PBE0@PBE run on aluminium monoxycarbide (P-6m2) finished: calculated band gap = 3.63 eV
HSE06 run on RbCuF6 (R-3m) finished: calculated band gap = 2.58 eV
HSE06 run on Na4CuAuSb2 (Pnnm) finished: calculated band gap = 0.91 eV
r²SCAN+rVV10 run on Na2RhH3 (Immm) finished: calculated band gap = 0.00 eV
GW (G₀W₀@PBE) run on cubic perovskite potassium metatantalate, under an applied pressure of 4 GPa finished: calculated band gap = 3.34 eV; vs lab value: KTaO3 (perovskite, Pm-3m) at ambient pressure: band gap 3.6 eV
PBE0@PBE run on wurtzite GaN (P63mc), at 8 GPa finished: calculated band gap = 4.19 eV; vs lab value: GaN (P63mc) at ambient pressure: band gap 3.39 eV (bulk)
r2SCAN run on Sc2FeBeSi (C2/m) finished: calculated band gap = 0.00 eV
HSE06 run on KICl2 (Pnma) finished: calculated band gap = 3.33 eV
DD-r²SCANH with spin-orbit coupling run on vacancy-ordered double perovskite cesium hexabromohafnate finished: calculated band gap = 5.61 eV
HSE06@PBE run on BaZrO3 (Cmcm), on the lattice of SrZrO3 finished: calculated band gap = 5.28 eV; vs lab value: unstrained BaZrO3 (Pm-3m): band gap 5.02 eV (powder, diffuse reflectance)
HSE06@PBE run on Cd2SSe (P-4m2), (001) plane strained biaxially by -0.8% finished: calculated band gap = 1.62 eV
PBE run on CoAg (11-20) (P-6m2), 5.3 Å thick layer finished: calculated band gap = 0.00 eV
HSE06 run on NaLi8NSe3 (Pm-3m) finished: calculated band gap = 3.18 eV
PBE+D3(BJ) run on KF (Fm-3m) finished: calculated band gap = 6.27 eV; vs lab value: band gap 10.8 eV (rock salt, mostly low-temperature values)
HSE06@PBE run on zinc-blende ZnS, under an applied pressure of 10 GPa finished: calculated band gap = 3.95 eV; vs lab value: ZnS (sphalerite, F-43m) at ambient pressure: band gap 3.6 eV
r2SCAN run on TaWTi2 (F-43m) finished: calculated band gap = 0.00 eV